Simulation summary

- Y4In3 in #148: DFT-r2SCAN E_hull 55 meV/atom, E_coh per atom 3.93 eV atom⁻¹, electronic density of states at the Fermi level N(E_F) 0.74 per eV per atom, bare Sommerfeld coefficient 12.25 mJ/(mol K²), volumetric mass density 6.04 g/cm3
- La8CoRh2Cu in #10: DFT-r2SCAN E_hull 90 meV/atom, E_coh per atom 4.52 eV atom⁻¹, electronic density of states at the Fermi level N(E_F) 0.92 per eV per atom, bare Sommerfeld coefficient 26.0 mJ/(mol K²), volumetric mass density 6.35 g/cm3
- AuPbSb in #186: r2SCAN+rVV10 E_hull 0.0 meV/atom, E_coh per atom 3.30 eV atom⁻¹, electronic density of states at the Fermi level N(E_F) 0.22 per eV per atom, bare Sommerfeld coefficient 1.56 mJ/(mol K²), volumetric mass density 10.82 g/cm3, ΔE_f with SOC -0.031 eV atom⁻¹
- Nd6TbTe8 in Fm-3m: r2SCAN, harmonic, at constant volume harmonic heat capacity at 298 K by r2SCAN 366 J/(mol K)
- ZrAgIn2 in #123: PET-MAD, by thermodynamic integration melting temperature from a universal interatomic potential 1121 K, heat of fusion by a universal potential 79.6 kJ/mol, volume change on melting (universal potential) 8.7 %
- (100)-oriented VPd5 surface in #65, 3.8 Å thick layer: PBEsol+DMFT Sommerfeld coefficient 31.806 mJ/(mol K²)
- Ni3P in I-4: DFT-r2SCAN vib. entropy (50 K) 6.0 J/(mol K), vib. entropy (100 K) 27.6 J/(mol K), vib. entropy (200 K) 72.4 J/(mol K), vib. entropy (298 K) 106.4 J/(mol K), vib. entropy (600 K) 172.0 J/(mol K), vib. entropy (1000 K) 222.0 J/(mol K) [expt.: standard entropy 106.3 J/(mol K) (298 K)]
- NaAu2Ga in #62, element: Na: PBEsol, harmonic, at constant volume constant-volume heat capacity at 298 K (PBEsol, harmonic approximation) 96.4 J/(mol K)
- EuPdH3 in #221: DFT-r2SCAN E_hull 0.0 meV/atom, E_coh per atom 3.25 eV atom⁻¹, electronic density of states at the Fermi level N(E_F) 0.26 per eV per atom, bare Sommerfeld coefficient 3.00 mJ/(mol K²), volumetric mass density 7.98 g/cm3
- Ba4Ga2Al3 in #12: DFT-r2SCAN E_hull 93 meV/atom, E_coh per atom 3.04 eV atom⁻¹, electronic density of states at the Fermi level N(E_F) 0.73 per eV per atom, bare Sommerfeld coefficient 15.48 mJ/(mol K²), volumetric mass density 4.36 g/cm3
- Nb2MoCo in P4/mmm: PBEsol+DMFT Sommerfeld coefficient 14.428 mJ/(mol K²)
- BaS in P63/mmc: PET-OMAD-S (machine-learned potential) entropy at 298.15 K 79.82 J/(mol K) [expt.: BaS (Fm-3m): standard entropy 78.2 J/(mol K) (298.15 K, evaluated compilation)]
- Nb6IrRh in #200: DFT-r2SCAN mean linear expansion coefficient α at 300 K 5.505 ×10⁻⁶ K⁻¹, Grüneisen γ(300 K) 1.585, isobaric heat capacity C_p at T = 300 K 194.00 J/(mol K), entropy at 298.15 K 263.92 J/(mol K)
- Eu3HgO in Pm-3m: r2SCAN+rVV10 E_hull 11 meV/atom, E_coh per atom 3.66 eV atom⁻¹, electronic density of states at the Fermi level N(E_F) 1.26 per eV per atom, bare Sommerfeld coefficient 14.85 mJ/(mol K²), volumetric mass density 9.12 g/cm3, ΔE_f with SOC -1.539 eV atom⁻¹
- Ag2HgSI2 in #36: r2SCAN+rVV10 vib. entropy (50 K) 88.2 J/(mol K), vib. entropy (100 K) 162.0 J/(mol K), vib. entropy (200 K) 252.6 J/(mol K), vib. entropy (298 K) 309.6 J/(mol K), vib. entropy (600 K) 412.2 J/(mol K), vib. entropy (1000 K) 488.4 J/(mol K)
- amorphous Hf90Nb10 oxide: r2SCAN+rVV10 (remark: a learned potential made the glass) phonon entropy at 300 K 2.42 k_B per atom, ZPVE 68.3 meV/atom